First-principles data

CdZnSn2Sb4 (I-4); r2SCAN+rVV10; Sb c-axis RMS displacement at 298 K: 0.118 Å; 298 K rms displacement ⟨u_⊥c²⟩^(1/2) of antimony atoms: 0.117 Å
tetragonal Ag₅(BF₄)F₄ (No. 82); r²SCAN; avg. Bader charge (Ag): 0.76 e; avg. Bader charge (B): 2.52 e; avg. Bader charge (F): -0.79 e
monoclinic Cs₂NiCrSe₄ (No. 15); r2SCAN+rVV10; net spin moment: 0.00 Bohr magnetons per atom
YSc2ZrAs4 (P2/m); r²SCAN; EFG Vzz (Y): 0.53 ×10²¹ V/m²; yttrium electric field gradient (EFG) asymmetry parameter: 0.08; EFG Vzz (Zr): 0.92 ×10²¹ V/m²; zirconium electric field gradient (EFG) asymmetry parameter: 0.92; modulus of the zirconium nuclear quadrupole coupling e²Qq/h: 3.91 MHz; highest nuclear quadrupole resonance frequency of zirconium: 1.05 MHz
monoclinic Ba₂PbZr₃O₉ (No. 5), (100) biaxial strain, ε = +3.6%; ωB97X; calculated Eg^dir: 9.999 eV
monoclinic Sm₃Pt₇Sb₄ (No. 12); r²SCAN; real dielectric function ε1(633 nm): 5.6; Im(ε) at 633 nm: 19
LiSeAsS (Cm), -1% biaxial strain in the (100) plane; r²SCAN; atomic volume: 20.3 Å3/atom
monoclinic Rb₂Zn₂OSeS (No. 8); HSE06; atomic volume: 23.5 Å3/atom
trigonal HfNbN (No. 156); r²SCAN; bare Drude plasma energy: 2.80 eV; minimum unscreened plasma energy over polarizations: 2.59 eV; energy of the lowest plasmon mode: 18.37 eV; interband threshold energy Eib: 0.30 eV; solar absorptance at zero transmittance: 45 %; VLT (10 nm film): 22 %
tetragonal HfAgZn (No. 129); r²SCAN; bare plasma frequency ωpl: 4.53 eV; root-mean-square Fermi velocity: 5.63 ×10⁵ m/s; resistivity–mean free path product (ρλ): 14.0 ×10⁻¹⁶ Ω m²; lowest free-carrier plasma energy: 4.40 eV; ħω_p (max): 4.60 eV; electrical resistivity times electron mean free path (ρ·λ) for transport along the best axis: 13.3 ×10⁻¹⁶ Ω m²
AuCu3-type GdSn₃; MACE-MPA-0 (machine-learned potential) (remark: not the ground state); atomic volume: 26.4 Å3/atom [observed: volume 25.46 Å³/atom (diffraction)]
trigonal CaZn₂BiSb (No. 156); r2SCAN+rVV10; real dielectric function ε1(633 nm): 21; Im(ε) at 633 nm: 9.5
rhombohedral Sr₆Mn₅O₁₅ (No. 155); r2SCAN+U; calculated direct band gap: 1.61 eV
rhombohedral EuOF (No. 166); r²SCAN; √⟨u²⟩ per Cartesian component for Eu at 298 K: 0.062 Å; √⟨u²⟩ per Cartesian component for O at 298 K: 0.076 Å; √⟨u²⟩ per Cartesian component for F at 298 K: 0.088 Å
tetragonal Ba₂Ag₃Zn₄Al (No. 115); r²SCAN; Al 3p electron count per atom (filled states): 3.2; EF-referenced center of mass of the occupied Al 3p partial DOS: -2.20 eV
tetragonal La₄Au (No. 139); r²SCAN; atomic volume: 33.9 Å3/atom
tetragonal TiNbIr₂(100) (No. 123), top layer 2 Ir, then TiNb; r²SCAN; work function: 4.37 eV
amorphous P-doped SiO₂ (13 cation % P); r2SCAN+rVV10 (remark: a learned potential made the glass; the cells have voids; this method failed its lab check; its conductivities tend to be low); Allen–Feldman (AF) thermal conductivity at T = 300 K: 0.858 W/m-K; α(300 K): 0.528 mm²/s
orthorhombic In₃Al₂N₂P₃(010) (No. 44), 5.8 Å slab; r²SCAN; calculated band gap Eg: 0.51 eV
tetragonal Ba₂OF₂ (No. 132); r²SCAN; conduction-band effective mass parallel to the ab plane: 0.72 m0; electron effective mass along c: 0.55 m0
triclinic C₉H₁₂ClN₃O₃Zn (No. 2); r2SCAN+rVV10; modulus of the chlorine nuclear quadrupole coupling e²Qq/h: 17.9 MHz; highest nuclear quadrupole resonance frequency of chlorine: 9.18 MHz
amorphous germanium-tellurium-selenium (26 at.% Ge, 50 at.% Te and 24 at.% Se); r2SCAN+rVV10 (remark: a learned potential made the glass; its conductivities tend to be high); Cahill-Watson-Pohl minimum thermal conductivity at T = 300 K: 0.24 W/m-K; Cahill–Pohl κ_min(T → ∞): 0.24 W/m-K; longitudinal sound velocity vl: 2.16 km s⁻¹; vT: 1.17 km s⁻¹
trigonal HgB₂C₈N₈ (No. 164), (0001) biaxial strain, ε = +3%; rVV10; atomic volume: 17.4 Å3/atom
monoclinic CdHgSe₂ (No. 8), (001) biaxial strain, ε = -0.75%; PET-MAD-S 1.6+D3(BJ) (machine-learned potential); lowest zone-center optical phonon frequency (negative if imaginary): 21.82 cm^-1
tetragonal Cs₂PtBr₄ (No. 123); r2SCAN+rVV10; electron density-of-states effective mass: 1.5 m0; effective density of states for electrons at T = 300 K: 4.5e+19 per cm³; energy of the next conduction band above the lowest one: 2.93 eV; mh: 9.7 m0; valence-band density-of-states effective mass: 12 m0; NV (300 K): 9.9e+20 per cm³
Y2MgGe2 (P4/mbm), (001) surface, ending in MgGe2 over 2 Y; r²SCAN; work function: 4.27 eV
cuprite Cu₂O, Cl(O)–Mg(Cu) pair; r²SCAN (remark: Cl_O–Mg_Cu can rearrange into a lower defect); (+/2+) defect level above the top of the valence band: -0.46 eV
double perovskite Ba₂HoRuO₆; r2SCAN and HSE06; highest polar LO phonon frequency: 718 cm^-1
monoclinic SbP₅ (No. 8), temperature: 300 K; r2SCAN+rVV10; size of cubic forces relative to harmonic forces in per cent for classical thermal motion: 15; % of heat-carrying phonon scattering from 4ph processes: 11; 100 × κC/(κP + κC): 1
orthorhombic Sr₂CdAs₂ (No. 36); r2SCAN+rVV10; atomic volume: 28.5 Å3/atom [observed: volume 28.52 Å³/atom (150 K, diffraction)]
trigonal CaAcOsO₆ (No. 149), 189Os nuclear gamma resonance (NGR) spectrum; r²SCAN; δ(Os) relative to the ¹⁸⁹Ir source: -1.82 mm/s
AlGaN₂(010) [wurtzite (10-10)] grown on MgS(100), lattice match 2; r2SCAN+rVV10 with HSE06 band edges; hole barrier from the film into the substrate: -0.425 eV; electron barrier from the substrate into the film: 0.129 eV